DFT results

| crystal | symmetry | case | functional | V/N [Å³ per atom] | lab value |
|---|---|---|---|---|---|
| NdIrPt2Be2 | P6/mmm | - | r²SCAN+rVV10 | 15.0 | - |
| Ga3PAs2 | P3m1, No. 156 | - | PBEsol | 21.8 | - |
| B1 ScSb | - | 3 GPa | MACE-MPA-0 (machine-learned potential) | 24.5 | ScSb (Fm-3m) at ambient pressure: volume = 25.05 Å³/atom (diffraction) |
| YGaN2 | P-4m2, No. 115 | +0.75% (110) biaxial strain | LAK | 15.1 | - |